| formula | space group | functional | result | experimental value |
|---|---|---|---|---|
| GaAs | P63/mmc | PBEsol | lowest optical phonon at the zone centre (negative if imaginary) 90.74 cm⁻¹; mean linear thermal expansion coefficient at 300 K 19.74 10⁻⁶/K; thermal expansion coefficient across the c axis at 300 K 12.06 10⁻⁶/K; thermal expansion coefficient along the c axis at 300 K 35.11 10⁻⁶/K; mean Grüneisen parameter at 300 K 2.187; heat capacity at constant pressure at 300 K 50.98 J/(mol K) | GaAs (F-43m): linear thermal expansion coefficient 5.7 10⁻⁶/K (rounded guide value), linear thermal expansion coefficient 6.03 10⁻⁶/K (300 K), Grüneisen parameter 0.75 (high-temperature value, thermal expansion); GaAs (cubic, F-43m): linear thermal expansion coefficient 5.9 10⁻⁶/K; GaAs (zincblende, F-43m): heat capacity 50.6 J/(mol K) (300 K) |
| AgAuMg2 | Fm-3m | r2SCAN | lowest optical phonon at the zone centre (negative if imaginary) 78.57 cm⁻¹; mean linear thermal expansion coefficient at 300 K 19.58 10⁻⁶/K; mean Grüneisen parameter at 300 K 2.187; heat capacity at constant pressure at 300 K 98.84 J/(mol K); entropy at 298.15 K 155.64 J/(mol K) | - |
| tetragonal zircon BiO4V | - | r2SCAN | lowest optical phonon at the zone centre (negative if imaginary) 68.24 cm⁻¹; mean linear thermal expansion coefficient at 300 K 8.191 10⁻⁶/K; thermal expansion coefficient across the c axis at 300 K 5.562 10⁻⁶/K; thermal expansion coefficient along the c axis at 300 K 13.45 10⁻⁶/K; mean Grüneisen parameter at 300 K 1.358; heat capacity at constant pressure at 300 K 116.64 J/(mol K) | BiO4V (monoclinic, C2/c): linear thermal expansion coefficient 4.664 10⁻⁶/K (ceramic, 298 to 508 K, dilatometry) |
| AlN | P42/mnm | r2SCAN | lowest optical phonon at the zone centre (negative if imaginary) 129.8 cm⁻¹; mean linear thermal expansion coefficient at 300 K 2.808 10⁻⁶/K; mean Grüneisen parameter at 300 K 0.729; heat capacity at constant pressure at 300 K 29.90 J/(mol K); entropy at 298.15 K 19.976 J/(mol K) | AlN (P63mc): heat capacity 29.2 J/(mol K); AlN (hexagonal, P63mc): standard entropy 20 J/(mol K) (298.15 K); AlN (wurtzite, P63mc): linear thermal expansion coefficient 4 10⁻⁶/K |
| Al2BaTe4 | I422 | r2SCAN | lowest optical phonon at the zone centre (negative if imaginary) 30.37 cm⁻¹; mean linear thermal expansion coefficient at 300 K 14.72 10⁻⁶/K; thermal expansion coefficient across the c axis at 300 K 18.45 10⁻⁶/K; thermal expansion coefficient along the c axis at 300 K 7.266 10⁻⁶/K; mean Grüneisen parameter at 300 K 0.971; heat capacity at constant pressure at 300 K 166.95 J/(mol K) | - |
| ordered Sn0.1Si0.9 | Imm2 | r2SCAN | lowest optical phonon at the zone centre (negative if imaginary) 82.35 cm⁻¹; mean linear thermal expansion coefficient at 300 K 2.796 10⁻⁶/K; mean Grüneisen parameter at 300 K 0.474; heat capacity at constant pressure at 300 K 20.33 J/(mol K); entropy at 298.15 K 21.23 J/(mol K) | - |
| As2CaGa2 | R-3m | PBEsol | lowest optical phonon at the zone centre (negative if imaginary) 71.32 cm⁻¹; mean linear thermal expansion coefficient at 300 K 11.17 10⁻⁶/K; thermal expansion coefficient across the c axis at 300 K 10.93 10⁻⁶/K; thermal expansion coefficient along the c axis at 300 K 11.65 10⁻⁶/K; mean Grüneisen parameter at 300 K 1.153; heat capacity at constant pressure at 300 K 119.50 J/(mol K) | - |
| GaN | P4_2/mnm | PBEsol | lowest optical phonon at the zone centre (negative if imaginary) 76.58 cm⁻¹; mean linear thermal expansion coefficient at 300 K 3.742 10⁻⁶/K; mean Grüneisen parameter at 300 K 0.782; heat capacity at constant pressure at 300 K 35.90 J/(mol K); entropy at 298.15 K 33.70 J/(mol K) | GaN (P63mc): standard entropy 36.4 J/(mol K) (at 298 K, by low-temperature heat-capacity calorimetry); GaN (hexagonal, P63mc): linear thermal expansion coefficient 5.59 10⁻⁶/K (used for in-plane mismatch); GaN (wurtzite, P63mc): heat capacity 35.3 J/(mol K) (300 K) |
| PtSiTi | F-43m | PET-OMAD-S (machine-learned potential) | lowest optical phonon at the zone centre (negative if imaginary) 254.2 cm⁻¹; mean linear thermal expansion coefficient at 300 K 6.391 10⁻⁶/K; mean Grüneisen parameter at 300 K 1.512; heat capacity at constant pressure at 300 K 67.17 J/(mol K); entropy at 298.15 K 80.10 J/(mol K) | - |
| NbTa2W | F-43m | r2SCAN | lowest optical phonon at the zone centre (negative if imaginary) 144.7 cm⁻¹; mean linear thermal expansion coefficient at 300 K 6.123 10⁻⁶/K; mean Grüneisen parameter at 300 K 1.738; heat capacity at constant pressure at 300 K 99.44 J/(mol K); entropy at 298.15 K 146.80 J/(mol K) | - |
| CuPRu | F-43m | PET-OMAD-S (machine-learned potential) | lowest optical phonon at the zone centre (negative if imaginary) 226.0 cm⁻¹; mean linear thermal expansion coefficient at 300 K 8.626 10⁻⁶/K; mean Grüneisen parameter at 300 K 1.852; heat capacity at constant pressure at 300 K 67.59 J/(mol K); entropy at 298.15 K 79.98 J/(mol K) | - |
| AlB3P2Sb2 | Cmm2 | PET-OMAD-S (machine-learned potential) | lowest optical phonon at the zone centre (negative if imaginary) 104.4 cm⁻¹; mean linear thermal expansion coefficient at 300 K 4.130 10⁻⁶/K; mean Grüneisen parameter at 300 K 0.656; heat capacity at constant pressure at 300 K 152.96 J/(mol K); entropy at 298.15 K 155.04 J/(mol K) | - |
| CSi7 | I-42m | PBEsol | lowest optical phonon at the zone centre (negative if imaginary) 156.7 cm⁻¹; mean linear thermal expansion coefficient at 300 K 2.171 10⁻⁶/K; mean Grüneisen parameter at 300 K 0.405; heat capacity at constant pressure at 300 K 150.72 J/(mol K); entropy at 298.15 K 139.12 J/(mol K) | - |
| ordered Ta0.5Nb0.5N | Cmc2_1 | PET-OMAD-S (machine-learned potential) | lowest optical phonon at the zone centre (negative if imaginary) 171.5 cm⁻¹; mean linear thermal expansion coefficient at 300 K 5.399 10⁻⁶/K; mean Grüneisen parameter at 300 K 1.676; heat capacity at constant pressure at 300 K 38.16 J/(mol K); entropy at 298.15 K 34.02 J/(mol K) | - |
| In2P2Sr | R-3m | PET-OMAD-S (machine-learned potential) | lowest optical phonon at the zone centre (negative if imaginary) 64.96 cm⁻¹; mean linear thermal expansion coefficient at 300 K 10.87 10⁻⁶/K; thermal expansion coefficient across the c axis at 300 K 13.37 10⁻⁶/K; thermal expansion coefficient along the c axis at 300 K 5.870 10⁻⁶/K; mean Grüneisen parameter at 300 K 1.161; heat capacity at constant pressure at 300 K 118.05 J/(mol K) | - |
| MoRh | P4/mmm | r2SCAN | lowest optical phonon at the zone centre (negative if imaginary) 148.2 cm⁻¹; mean linear thermal expansion coefficient at 300 K 7.430 10⁻⁶/K; thermal expansion coefficient across the c axis at 300 K 6.408 10⁻⁶/K; thermal expansion coefficient along the c axis at 300 K 9.473 10⁻⁶/K; mean Grüneisen parameter at 300 K 2.364; heat capacity at constant pressure at 300 K 48.64 J/(mol K) | - |